DFT results

ilmenite-type TlSbO3 was studied in r2SCAN+rVV10, where its elastic constant (C11) equals 155 GPa, its elastic constant (C12) equals 71.5 GPa, its elastic constant (C13) equals 17.9 GPa, its elastic constant (C33) equals 26.4 GPa, its elastic constant (C44) equals 18.0 GPa and its elastic constant (C14) equals 3.9 GPa. Sr4YSe5 (I4/m) was studied in r2SCAN+rVV10, where its nearest neighbours (Y–Se) equals 2.92 Å and its nearest neighbours (Sr–Se) equals 3.05 Å. Within DFT-r2SCAN, Sc2IrO6 (P321) is found to have a density of 5.97 g/cm³ and a cohesive energy of 6.02 eV/atom. Within DFT-r2SCAN, LaMgPdAg (R3m) is found to have a reflectance (450 nm) of 38 %, a reflectance (550 nm) of 53 %, a reflectance (633 nm) of 63 % and a reflectance (650 nm) of 65 %. Within r2SCAN+rVV10 with HSE06 band edges, I41/a BaMoO4(001) with a Fm-3m Yb(100) overlayer (remark: this method failed a lab check: a barrier's change between two metals on one substrate) is found to have an electron barrier of 0.426 eV and a hole barrier of 5.10 eV. Ni3InGa2 (P6/mmm) was studied in DFT-r2SCAN, where its electrons per atom (filled shells, Ni 3d) equals 8.9, its band centre from the Fermi level (filled shells, Ni 3d) equals -2.11 eV, its electrons per atom (filled shells, In 5s) equals 1.3, its band centre from the Fermi level (filled shells, In 5s) equals -5.62 eV, its electrons per atom (filled shells, In 5p) equals 1.9 and its band centre from the Fermi level (filled shells, In 5p) equals -3.53 eV. The (001) surface of Na3NbSe4 (I-43m) (14.7 Å film) was studied in DFT-r2SCAN, where its surface ionization energy equals 6.0 eV. Within r2SCAN+rVV10 with HSE06 band edges, R-3 CaSnO3(10-14) on F-43m AlAs(110) is found to have a valence offset (film less substrate) of -2.95 eV and a conduction offset (film less substrate) of -0.127 eV. Ba2AgAu (Amm2) was studied in DFT-r2SCAN, where its plasma frequency equals 3.78 eV, its rms Fermi velocity equals 5.13 ×10⁵ m/s, its resistivity times mean free path equals 18.3 ×10⁻¹⁶ Ω m², its lowest plasma frequency equals 3.03 eV, its highest plasma frequency equals 4.50 eV and its resistivity times mean free path along best axis equals 13.4 ×10⁻¹⁶ Ω m². Within PET-OMat-S+D3(BJ) (machine-learned potential), TiSi2C3 (Imm2) is found to have a bulk modulus of 195 GPa. Sr2Au3Ga (Pmm2) was studied in DFT-r2SCAN (remark: metallic, and in good metals electrons carry most of the heat), where its bulk over shear modulus equals 3.05, its longitudinal sound speed equals 2.96 km/s, its transverse sound speed equals 1.42 km/s, its mean sound speed equals 1.59 km/s, its Debye temperature equals 161 K and its minimum lattice thermal conductivity equals 0.37 W/(m K). CsAuSn15Te15 (P1) was studied in r2SCAN+rVV10, where its calculated band gap equals 0.2 eV. La2Fe2O3S2 (I4/mmm) (T = 300 K) was studied in DFT-r2SCAN, where its frequency below which heat is carried (50%) equals 79 cm-1 and its frequency below which heat is carried (90%) equals 370 cm-1. Sc4GaSbN (Cmcm) was studied in DFT-r2SCAN, where its field gradient Vzz (Ga) equals -1.84 ×10²¹ V/m², its field gradient's asymmetry (Ga) equals 0.13, its quadrupole coupling size (Ga) equals 7.59 MHz, its highest NQR line (Ga) equals 3.81 MHz, its field gradient Vzz (Sb) equals -5.19 ×10²¹ V/m² and its field gradient's asymmetry (Sb) equals 0.23. CsB2AsO6 (Pna21) was studied in DFT-r2SCAN, where its formation energy equals -2.1 eV/atom. Within r2SCAN+rVV10, TaICl3 (Immm) is found to have an electron density of states mass of 4.4 m_e, an effective density of conduction states at 300 K of 2.3e+20 per cm³, a distance to the next conduction band of 0.41 eV, a hole mass of 10 m_e, a hole density of states mass of 21 m_e and an effective density of valence states at 300 K of 2.4e+21 per cm³. Within DFT-r2SCAN, Dy3ReO7 (C2221) is found to have a nearest neighbours (Re–O) of 1.89 Å and a nearest neighbours (Dy–O) of 2.21 Å. Within DFT-r2SCAN, Ca2B2O5 (P212121) (T = 300 K) is found to have a median free path (heat carriers) of 23 nm, a median speed (heat carriers) of 3.3 km/s and a median lifetime (heat carriers) of 6.1 ps. The Cd_Zn defect (site 2 of 2) in HgZnTe2 (P2) (1 out of 6) was studied in DFT-HSE06, where its substitution energy equals 0.1 eV. Cu2ZnSnSe4 (I-42m) was studied in revPBE (remark: without LO-TO splitting), where its highest zone-center phonon equals 208 cm-1. As measured, Cu2ZnSnSe4 (I-4) has a highest zone-centre phonon of 236 cm⁻¹ (powder, Raman). La3MoO6 (R-3) was studied in r2SCAN+U, where its magnetic moment equals 0.0 μB/atom. Within DFT-r2SCAN, B2 MgAu (Pm-3m) is found to have an electrons per atom (filled shells, Au 5d) of 9.8 and a band centre from the Fermi level (filled shells, Au 5d) of -5.08 eV. Zr6RuTe2 (P-62m) was studied in DFT-r2SCAN, where its states at the Fermi level equals 0.67 per eV per atom. Within r2SCAN+rVV10, WTe2 (C2/m) is found to have a colour CIELAB (L*) of 68, a colour CIELAB (a*) of -1, a colour CIELAB (b*) of -3 and a colour CIELAB (C*) of 3.